Computed values

Within r2SCAN+rVV10, VMoS4 (P-6m2) is found to have a C<sub>11</sub> of 208 GPa, a C<sub>12</sub> of 59.4 GPa, a C<sub>13</sub> of 10.3 GPa, a C<sub>33</sub> of 46.1 GPa and a C<sub>44</sub> of 12.4 GPa.

Sr<sub>2</sub>CaGaN<sub>3</sub> (P4/mmm, no. 123) ([110]–[001] shear strain: +3.6%) was studied in SOGGA, where its min. optical phonon freq. at Γ (imag. as negative) equals 72.82 cm^-1.

SrLa2Se4 (I-42d) was studied in r2SCAN+rVV10, where its rigidity modulus equals 34.2 GPa, its modulus of elasticity equals 86.6 GPa, its Poisson's ratio ν equals 0.27, its density equals 5.97 g/cm^3, its inverse volume compressibility equals 61.6 GPa and its Ranganathan–Ostoja-Starzewski anisotropy index equals 0.24.

Ca<sub>5</sub>La (P-6m2, no. 187) was studied in r2SCAN, where its mean atomic volume equals 42.5 Å3/atom.

Within WC, CrRuFeAl (F-43m) is found to have a mean atomic volume of 12.0 Å3/atom.

Cd2LaRh (Cmcm) (+1% uniaxial strain along [010]) was studied in PET-OMAD-S (machine-learned potential) (remark: doubtful: it relaxed to a cell whose proportions differ from the given one's by over 8%), where its mean atomic volume equals 21.9 Å3/atom.

Within vdW-DF2, Y<sub>3</sub>Fe<sub>5</sub>O<sub>12</sub> (Ia-3d, no. 230) is found to have a magnetization M of 0.25 μ_B/atom. As measured, it has a saturation moment per atom of 0.25 μB (garnet, single crystal, 5.5 K, vibrating sample magnetometry).

ThPu<sub>2</sub>I<sub>6</sub> (R3m, no. 160) was studied in r2SCAN+rVV10, where its spin polarization ratio at the Fermi level equals -1 %.